Task: estimate the HSE06 result for Cu₈SnS₆ in Pmn2₁.
Answer: magnetic moment per atom 0.00 μB per atom

Task: estimate the PBEsol result for the (112) surface of Y2Ni2Sn in Immm (no spin).
Answer: surface energy 1.21 J m⁻²

Task: estimate the r²SCAN result for CaZnGa₃ in I-4m2.
Answer: incompressibility 65 GPa

Task: estimate the r²SCAN result for Am2GeMoO8 in I-4.
Answer: americium 6d occupation number per atom 1.1, VBM-referenced center of mass of the occupied Am 6d partial DOS -4.82 eV, americium 5f occupation number per atom 6.2, VBM-referenced center of mass of the occupied Am 5f partial DOS -0.64 eV, germanium 4s occupation number per atom 0.6 and VBM-referenced center of mass of the occupied Ge 4s partial DOS -8.00 eV

Q: What does HSE06 give for Sr3Mg2As4 in C2/m?
A: The calculated band gap is 0.07 eV.

Task: estimate the r²SCAN+U result for MgGaVO₄ in P4₁22.
Answer: mean force-constant self-term for Mg 201 N/m, mean force-constant self-term for Ga 322 N/m, mean force-constant self-term for V 343 N/m and mean force-constant self-term for O 235 N/m

Task: estimate the r²SCAN+U result for NaFe₃(CO₃)₄ in R32.
Answer: atomic volume 10.3 Å3/atom

Task: estimate the r²SCAN result for ScIn₄ in I4/m.
Answer: mean net atomic charge of Sc from Bader analysis 1.39 e and mean net atomic charge of In from Bader analysis -0.35 e

Q: What does WC give for Al₂S₂Te in I4₁md?
A: The E_f is -0.87 eV per atom.

Task: estimate the r²SCAN+U result for CePu2O4 in Fd-3m.
Answer: reflectance at 450 nm 15 %, reflectance at 550 nm 18 %, reflectance at 633 nm 20 % and reflectance at 650 nm 20 %

Task: estimate the r²SCAN result for La₂Mn₂O₃Te₂ in Immm.
Answer: softest optical mode frequency at q = 0 (negative if unstable) 61.33 cm-1

Task: estimate the LDA result for fluorite-type HgF₂.
Answer: atomic volume 13.6 Å3/atom
When HgF2 (Fm-3m) is measured, the volume is 14.17 Å³/atom (diffraction).

Q: What does HSE06 give for Hg₂InF₈ in C2/m?
A: The calculated Eg (direct) is 0.83 eV and the bandgap calculated with spin–orbit coupling (SOC) is 0.84 eV.

Task: estimate the r²SCAN result for Sn 3d core electrons in BaPdSn₃ in I4mm (reference: white tin, in space group 141).
Answer: binding energy with respect to EF 484.87 eV, core-level shift (CLS) -0.03 eV, core-level shift in the initial-state approximation -0.13 eV and final-state contribution to the CLS 0.10 eV

Q: What does PBEsol give for cubic Na₃SbSe₄?
A: The atomic volume is 25.3 Å3/atom.
In the lab, it shows a volume of 26.38 Å³/atom (diffraction).

Task: estimate the PET-OMat-S (machine-learned potential) result for Mg7S3SeTe3 in R3m.
Answer: softest optical mode frequency at q = 0 (negative if unstable) 22.04 cm-1

Q: What does r²SCAN give for Fe₃Co in P2₁/m?
A: The iron 3d occupation number per atom is 6.8, the mean energy of the filled iron 3d states measured from the Fermi level is -2.46 eV, the cobalt 3d occupation number per atom is 7.7 and the mean energy of the filled cobalt 3d states measured from the Fermi level is -2.97 eV.

Q: What does LDA give for the (0001) face of RhZn₂Ga in P6₃/mmc (4.0-Å-thick slab) (remark: doubtful)?
A: The workfunction is 4.42 eV.

Task: estimate the r²SCAN result for the (010) face of Pt₂GeSi₂ in P2₁/m (7.2-Å-thick slab).
Answer: workfunction 4.73 eV

Task: estimate the r²SCAN result for Y3Zn in P4/mmm.
Answer: product of resistivity and electron mean free path in the ab plane 18.38 10⁻¹⁶ Ω m² and ρ0λ along c 25.07 10⁻¹⁶ Ω m²

Task: estimate the r²SCAN+U+rVV10 result for KCuVBr₅ in C2/c.
Answer: magnetic ordering (Curie) temperature 33 K, MFA critical temperature Tc 41 K, ΘCW 41 K, spin wave (SW) bandwidth WSW 16 meV, spin-wave stiffness constant D 81 meV Å² and exchange stiffness constant 0.29 pJ/m

Task: estimate the r²SCAN+rVV10 shifted to the HSE06 gap result for C9H5N in P-1.
Answer: RI at 589 nm (vibration direction 29° from a) 1.53, refractive index n at 16° from [010] (λ = 589 nm) 1.81 and n(589 nm) at 18° from c 2.78

Task: estimate the r²SCAN+rVV10 result for HfGe2F8 in P-1.
Answer: D_calc 4.97 g/cm³ and cohesive energy per atom 5.00 eV per atom

Q: What does RPA@r²SCAN give for TaSi₂C₃ in Imm2?
A: The E_f is 0.07 eV per atom.